compound, source, volume of the unit cell [Å³]
"Mn5Ge3 (hexagonal D8_8 (Mn5Si3 type), P63/mcm, Z = 2, 300 K, diffraction)", measured, 225.8